Calculated properties

formula  symmetry  method  bulk modulus K [GPa]  experimental value
Se4 Ta1 Zr1  C2/m, No. 12  r2SCAN+rVV10  39  -
Cl1 Ho1 O3 Ti1  C2/m, No. 12  r2SCAN meta-GGA  104  -
TiMoN2  P4/mmm  r2SCAN meta-GGA  288  -
Ni2PtPd  P4/mmm  DFT (PBEsol)  230  -
Zn5TeSe4  R3m  r2SCAN meta-GGA  61  -
Ga1 Nb6 Ti1  Amm2, No. 38  r2SCAN meta-GGA  159  -
rocksalt PuAs  -  r2SCAN+rVV10  68  bulk modulus = 69 GPa
N1 Sc3 Zn1  Cmmm, No. 65  r2SCAN meta-GGA  101  -